[PBEsol] tetragonal vanadium molybdenum nitride VMoN (space group P4/nmm) (remark: without LO-TO splitting): highest zone-center phonon = 625 cm⁻¹
[r2SCAN] orthorhombic ordered Ga0.8Al0.2As (space group Imm2) (remark: without LO-TO splitting): highest zone-center phonon = 365 cm⁻¹
[PBEsol] cubic potassium mercury thallium telluride KHgTlTe (space group F-43m) (remark: without LO-TO splitting): highest zone-center phonon = 122 cm⁻¹
[r2SCAN] orthorhombic BrO2Ta (space group Cmcm) (remark: without LO-TO splitting): highest zone-center phonon = 664 cm⁻¹
[PBEsol] tetragonal intermetallic TaNb2Mo5 (space group I4/mmm) (remark: without LO-TO splitting): highest zone-center phonon = 261 cm⁻¹
[PBEsol] tetragonal magnesium beryllium zinc selenide MgBeZn2Se4 (space group I-42m) (remark: without LO-TO splitting): highest zone-center phonon = 480 cm⁻¹
[r2SCAN0] lithium fluoride LiF (remark: without LO-TO splitting): highest zone-center phonon = 327 cm⁻¹; vs lab value: highest zone-centre phonon 305.2 cm⁻¹
[rVV10] tetragonal C4H8I4Sn (space group P-421c), at 1.5 GPa (remark: without LO-TO splitting): highest zone-center phonon = 3095 cm⁻¹